| Compound | Symmetry | Functional | est. first 4f-to-5d transition energy of Ce(III) in absorption [eV] |
|---|---|---|---|
| BaMg(BO3)F | P-6, no. 174 | r2SCAN+U ΔSCF, scaled to measurement | 4.56 |
| LiLaAlPN4 | I-4, no. 82 | PBEsol ΔSCF, scaled to measurement | 2.60 |